Simulation summary

Rb3Y2ScTe6 (C2/m); DFT-HSE06; calculated least direct gap 2.58 eV; calculated band gap with spin-orbit coupling 1.55 eV; calculated least direct gap with spin-orbit coupling 2.26 eV
lithium niobate (LiNbO3) (P4mm); DFT-HSE06; calculated least direct gap 4.15 eV; calculated band gap with spin-orbit coupling 3.44 eV [measured: LiNbO3 (R3c): smallest direct gap = 3.9 eV (single crystal, 298 K, direct transition), band gap = 3.88 eV (UV absorption edge)]
CaTa2O4 (Pbcn); DFT-HSE06; calculated least direct gap 2.55 eV; calculated band gap with spin-orbit coupling 2.19 eV; density 8.85 g/cm³; energy above competing phases 43 meV/atom
Ga(NO2)(NO3)4 (I-4); r²SCAN+rVV10; calculated least direct gap 2.30 eV